r2SCAN meta-GGA gives HeY3Zr5C7 [Pmmm, no. 47] a volume of 14 Å^3/atom.
Experiment gives ScAg (Pm-3m) a volume of 19.86 Å³/atom (diffraction). PET-OMAD-S (machine-learned potential) gives CsCl-type ScAg a volume of 19 Å^3/atom.
r2SCAN meta-GGA gives CrH [P6_3/mmc, no. 194] a volume of 8 Å^3/atom.
DFT (PBE) gives Ga2BAs3 [P3m1] (+1% biaxial strain in the (0001) plane) a volume of 21 Å^3/atom.
r2SCAN meta-GGA gives KAgH3 [Pm-3m, no. 221] a volume of 12 Å^3/atom.
In the lab, NaAlSe2 (C2/c) shows a volume of 24.88 Å³/atom (diffraction). r2SCAN meta-GGA gives NaAlSe2 [I4/mcm, no. 140] a volume of 23 Å^3/atom.
Experimentally, Y (P63/mmc) has a volume of 33.01 Å³/atom (diffraction). revPBE predicts that hcp Y [P6_3/mmc, no. 194] has a volume of 34 Å^3/atom.
In experiments on CuCo2S4 (Fd-3m), the volume is 15.14 Å³/atom (diffraction). r2SCAN meta-GGA predicts that spinel CuCo2S4 has a volume of 15 Å^3/atom.
r2SCAN meta-GGA gives ZnBe2WN4 [P-42m] a volume of 10 Å^3/atom.
r2SCAN meta-GGA gives YMgCo2 [Pmma, no. 51] a volume of 18 Å^3/atom.
r2SCAN meta-GGA predicts that GdAcO3 [Pnma] has a volume of 17 Å^3/atom.
r2SCAN meta-GGA gives MnRuRhSb [F-43m, no. 216] a volume of 15 Å^3/atom.
PET-MAD-S 1.6+D3(BJ) (machine-learned potential) predicts that HfSiC2 [P3m1, no. 156] has a volume of 13 Å^3/atom.
r2SCAN meta-GGA gives B6P [R-3m] (+2.4% biaxial strain in the (0001) plane) a volume of 9 Å^3/atom.
Experimentally, Mo3Si (Pm-3n) has a volume of 14.58 Å³/atom (diffraction). DFT-LDA gives A15 Mo3Si [Pm-3n, no. 223] a volume of 14 Å^3/atom.
Experimentally, SiO2 (P3221) has a volume of 12.55 Å³/atom (diffraction). DFT (PBEsol) predicts that beta-cristobalite SiO2 [I-42d, no. 122] has a volume of 15 Å^3/atom.
In experiments on CdS (F-43m) at ambient pressure, the volume is 24.81 Å³/atom (diffraction). PET-MAD-S 1.6 (machine-learned potential) gives zinc-blende CdS [F-43m] (at 1 GPa) a volume of 25 Å^3/atom.
r2SCAN meta-GGA predicts that ScNi2Si3 [I4/mmm] has a volume of 14 Å^3/atom.
Experiment gives WC (P-6m2) a volume of 10.38 Å³/atom (diffraction). MACE-MPA-0 (machine-learned potential) predicts that hexagonal WC has a volume of 10 Å^3/atom.
r2SCAN+U+rVV10 gives Mn2FeCl6 [Pnnm, no. 58] a volume of 22 Å^3/atom.
Measurements on PdTe (P63/mmc) at ambient pressure find a volume of 21.17 Å³/atom (diffraction). r2SCAN meta-GGA predicts that kotulskite (PdTe) [P6_3/mmc, no. 194] (at a pressure of 3 GPa) has a volume of 21 Å^3/atom.
r2SCAN meta-GGA predicts that CsKNaSb [F-43m, no. 216] has a volume of 36 Å^3/atom.
r2SCAN meta-GGA predicts that GdNiO3 [R-3c, no. 167] has a volume of 11 Å^3/atom.
r2SCAN meta-GGA predicts that Ag2TcF6 [P4_2/mnm, no. 136] has a volume of 16 Å^3/atom.